First-principles data

LiZn2GaO4 [#36]; a hybrid's calculation of manganese's light (HSE06 ΔSCF on r2SCAN+U's structure, scaled to measurement); emission energy Eem of Mn²⁺ 2.30 eV
K2ZnSi2O6 [#20]; a hybrid's calculation of manganese's light (HSE06 ΔSCF on r2SCAN+U's structure, scaled to measurement); emission energy Eem of Mn²⁺ 2.30 eV
Ca3WO6 [P21/c]; a hybrid's calculation of manganese's light (HSE06 ΔSCF on r2SCAN+U's structure, scaled to measurement); emission energy Eem of Mn²⁺ 1.79 eV
BiCd2O2(PO4) [#33]; a hybrid's calculation of manganese's light (HSE06 ΔSCF on r2SCAN+U's structure, scaled to measurement); emission energy Eem of Mn²⁺ 1.70 eV